Within r2SCAN+U, BaV4O8 (C2/m, #12) is found to have a volume of 14.6 Å³ per atom.
Within DFT (r2SCAN), Fe14NiRh (Cmmm) is found to have a volume of 11.9 Å³ per atom.
Sr2HgBi2 (Cmc2_1, #36) was studied in r2SCAN+rVV10, where its volume equals 34.6 Å³ per atom.
Sn2Sb2Te4Se (Cm, #8) was studied in hybrid DFT (HSE06), where its volume equals 32.7 Å³ per atom.
Within DFT (r2SCAN), InGa2Sn2 (P4/mbm, #127) is found to have a volume of 24.0 Å³ per atom.
Within DFT (r2SCAN), Ba5Sb2OTe (P4/mmm, #123) is found to have a volume of 38.8 Å³ per atom.
CsSnCl3 (Pna2_1, #33) was studied in r2SCAN+rVV10, where its volume equals 33.6 Å³ per atom. Experiment gives CsSnCl3 (Pm-3m) a volume of 33.35 Å³/atom (diffraction).
Within hybrid DFT (HSE06), Ba2LaLuPd4P4 (C2/m) is found to have a volume of 21.8 Å³ per atom.
ZrSiO4 (I41/amd) (+1.5% biaxial strain in the (110) plane) was studied in r2SCAN+D3(BJ), where its volume equals 11.0 Å³ per atom. When unstrained ZrSiO4 (I41/amd) is measured, the volume is 10.94 Å³/atom (diffraction).
CaGd4Bi4O13 (C2/m) was studied in DFT (r2SCAN), where its volume equals 18.6 Å³ per atom.
Within DFT (r2SCAN), zinc blende AlAs is found to have a volume of 22.9 Å³ per atom. Experimentally, it has a volume of 22.67 Å³/atom (diffraction).
Within DFT (r2SCAN), CaAgAu4In2 (R-3m) is found to have a volume of 20.6 Å³ per atom.